Calculated properties

strontium tin fluoride (SrSnF₆) (R3̄) was studied in DFT (r2SCAN), where its phonon entropy at 50 K equals 38.4 J/(mol K), its phonon entropy at 100 K equals 92.0 J/(mol K), its phonon entropy at 200 K equals 179.2 J/(mol K), its phonon entropy at 298 K equals 243.2 J/(mol K), its phonon entropy at 600 K equals 370.4 J/(mol K) and its phonon entropy at 1000 K equals 469.6 J/(mol K).
the Ru-Pt-Ga compound RuPtGa₂ (P4/mmm) was studied in PBEsol+DMFT, where its Sommerfeld coefficient equals 2.956 mJ/(mol K²).
Within PBEsol+DMFT, the Rh-Ni-Co compound RhNi₂Co₃ (P4/mmm) is found to have a Sommerfeld coefficient of 110.94 mJ/(mol K²).
Within DFT (r2SCAN), iron silicide (FeSi₂) (P4/mmm) is found to have a volume V at T = 300 K of 12.44 Å3/atom, a density ρ at T = 300 K of 4.98 g/cc, a static bulk modulus B0 of 191 GPa, an inverse compressibility at 0 K of 184 GPa, an inverse compressibility at 300 K of 180 GPa and a heat capacity Cp at 300 K of 65.1 J/(mol K). Measurements on FeSi2 (P4/mmm) find a volume of 12.47 Å³/atom (diffraction), a density of 4.79 g/cm³ (tetragonal) and a bulk modulus of 182 GPa (α). Measurements on FeSi2 (Cmce) find a heat capacity of 64.2 J/(mol K) (298 K).
lanthanum titanium oxide (La₄Ti₃O₁₂) (R3̄) was studied in DFT (r2SCAN), where its phonon entropy at 50 K equals 32 J/(mol K), its phonon entropy at 100 K equals 108 J/(mol K), its phonon entropy at 200 K equals 270 J/(mol K), its phonon entropy at 298 K equals 407 J/(mol K), its phonon entropy at 600 K equals 699 J/(mol K) and its phonon entropy at 1000 K equals 931 J/(mol K).
The (112̄0) surface plane of palladium tin selenide (PdSnSe₂) (R3̄m) (film 3.9 angstroms in thickness) was studied in PBEsol+DMFT, where its Sommerfeld coefficient equals 4.644 mJ/(mol K²).
Within DFT (r2SCAN), Co23B6 (Fm-3m) is found to have a phonon entropy at 50 K of 32 J/(mol K), a phonon entropy at 100 K of 162 J/(mol K), a phonon entropy at 200 K of 450 J/(mol K), a phonon entropy at 298 K of 679 J/(mol K), a phonon entropy at 600 K of 1140 J/(mol K) and a phonon entropy at 1000 K of 1499 J/(mol K).
barium magnesium sulfide (Ba₂MgS₃) (Pnma) was studied in r2SCAN+rVV10, where its CV at 50 K equals 45.0 J/(mol K), its CV at 100 K equals 91.8 J/(mol K), its CV at 200 K equals 128.4 J/(mol K), its CV at 298 K equals 139.2 J/(mol K), its CV at 600 K equals 147.0 J/(mol K) and its CV at 1000 K equals 148.8 J/(mol K).
CuC₂O₂N₂H₁₀Cl₂ (P1̄) was studied in r2SCAN+rVV10, where its CV at 50 K equals 51 J/(mol K), its CV at 100 K equals 114 J/(mol K), its CV at 200 K equals 173 J/(mol K), its CV at 298 K equals 209 J/(mol K), its CV at 600 K equals 296 J/(mol K) and its CV at 1000 K equals 365 J/(mol K).
sodium platinum iridium oxide (NaPtIrO₆) (P3̄1c) was studied in DFT (r2SCAN), where its energy above the convex hull equals 66 meV/atom, its cohesive energy (E_coh) equals 4.24 eV per atom, its total DOS at the Fermi energy equals 0.40 per eV per atom, its bare electronic specific heat coefficient γ equals 8.55 mJ/(mol K²), its mass per unit volume equals 7.21 g/cc and its formation energy per atom including spin-orbit coupling equals -0.835 eV per atom.
the Mg-Pt-Cu compound Mg₃Pt₁₂Cu (P4/mmm) was studied in DFT (r2SCAN), where its energy above the convex hull equals 0.0 meV/atom, its cohesive energy (E_coh) equals 5.33 eV per atom, its total DOS at the Fermi energy equals 0.84 per eV per atom, its bare electronic specific heat coefficient γ equals 31.5 mJ/(mol K²), its mass per unit volume equals 17.16 g/cc and its formation energy per atom including spin-orbit coupling equals -0.480 eV per atom.
Zr₂GeSiSe₂ (P4̄m2) was studied in DFT (r2SCAN), where its energy above the convex hull equals 5 meV/atom, its cohesive energy (E_coh) equals 5.35 eV per atom, its total DOS at the Fermi energy equals 0.10 per eV per atom, its bare electronic specific heat coefficient γ equals 1.38 mJ/(mol K²) and its mass per unit volume equals 6.44 g/cc.
Cu2AlTeSe2 (Cmc21) was studied in DFT (r2SCAN), where its energy above the convex hull equals 83 meV/atom, its cohesive energy (E_coh) equals 3.57 eV per atom, its total DOS at the Fermi energy equals 0.52 per eV per atom, its bare electronic specific heat coefficient γ equals 7.44 mJ/(mol K²), its mass per unit volume equals 5.30 g/cc and its formation energy per atom including spin-orbit coupling equals -0.446 eV per atom.
Ba2AgTl3 (Cm) was studied in DFT (r2SCAN), where its energy above the convex hull equals 17 meV/atom, its cohesive energy (E_coh) equals 2.64 eV per atom, its total DOS at the Fermi energy equals 0.60 per eV per atom, its bare electronic specific heat coefficient γ equals 8.46 mJ/(mol K²), its mass per unit volume equals 8.42 g/cc and its formation energy per atom including spin-orbit coupling equals -0.488 eV per atom.
yttrium palladium germanide (Y₂Pd₆Ge) (P3̄m1) was studied in DFT (r2SCAN), where its energy above the convex hull equals 35 meV/atom, its cohesive energy (E_coh) equals 4.91 eV per atom, its total DOS at the Fermi energy equals 0.40 per eV per atom, its bare electronic specific heat coefficient γ equals 8.55 mJ/(mol K²) and its mass per unit volume equals 9.23 g/cc.
hafnium telluride (HfTe) (I4₁md) was studied in DFT (r2SCAN), where its energy above the convex hull equals 66 meV/atom, its cohesive energy (E_coh) equals 5.06 eV per atom, its total DOS at the Fermi energy equals 0.05 per eV per atom, its bare electronic specific heat coefficient γ equals 0.24 mJ/(mol K²), its mass per unit volume equals 10.82 g/cc and its formation energy per atom including spin-orbit coupling equals -0.734 eV per atom.
ZnRhF6 (P-3) was studied in PBEsol+DMFT, where its Sommerfeld coefficient equals 8.920 mJ/(mol K²).
CaCoGe2 (Cmcm) was studied in DFT (r2SCAN), where its energy above the convex hull equals 73 meV/atom, its cohesive energy (E_coh) equals 4.03 eV per atom, its total DOS at the Fermi energy equals 0.49 per eV per atom, its bare electronic specific heat coefficient γ equals 4.60 mJ/(mol K²) and its mass per unit volume equals 5.78 g/cc.
Within DFT (r2SCAN), SrB₂S₄ (Cccm) is found to have a phonon entropy at 50 K of 12.6 J/(mol K), a phonon entropy at 100 K of 42.7 J/(mol K), a phonon entropy at 200 K of 102.9 J/(mol K), a phonon entropy at 298 K of 151.9 J/(mol K), a phonon entropy at 600 K of 256.9 J/(mol K) and a phonon entropy at 1000 K of 341.6 J/(mol K).
MnPt6Cu (Fm-3m) was studied in DFT (r2SCAN), where its energy above the convex hull equals 15 meV/atom, its cohesive energy (E_coh) equals 5.46 eV per atom, its total DOS at the Fermi energy equals 0.83 per eV per atom, its bare electronic specific heat coefficient γ equals 15.68 mJ/(mol K²), its mass per unit volume equals 18.2 g/cc and its formation energy per atom including spin-orbit coupling equals -0.291 eV per atom.
Within DFT (r2SCAN), X1-La₂SiO₅ is found to have a volume V at T = 300 K of 14.79 Å3/atom, a density ρ at T = 300 K of 5.41 g/cc, a static bulk modulus B0 of 85 GPa, an inverse compressibility at 0 K of 83 GPa, an inverse compressibility at 300 K of 81 GPa and a heat capacity Cp at 300 K of 150.4 J/(mol K).
Ti2CoGa3 (P4/mmm) was studied in PBEsol+DMFT, where its Sommerfeld coefficient equals 22.140 mJ/(mol K²).
CuS (C2/m) was studied in PBEsol+DMFT, where its Sommerfeld coefficient equals 1.736 mJ/(mol K²).
lanthanum tin silicide (La₂SnSi₂) (P4/mbm) was studied in DFT (r2SCAN), where its energy above the convex hull equals 41 meV/atom, its cohesive energy (E_coh) equals 4.85 eV per atom, its total DOS at the Fermi energy equals 0.48 per eV per atom, its bare electronic specific heat coefficient γ equals 5.70 mJ/(mol K²), its mass per unit volume equals 5.86 g/cc and its formation energy per atom including spin-orbit coupling equals -0.757 eV per atom.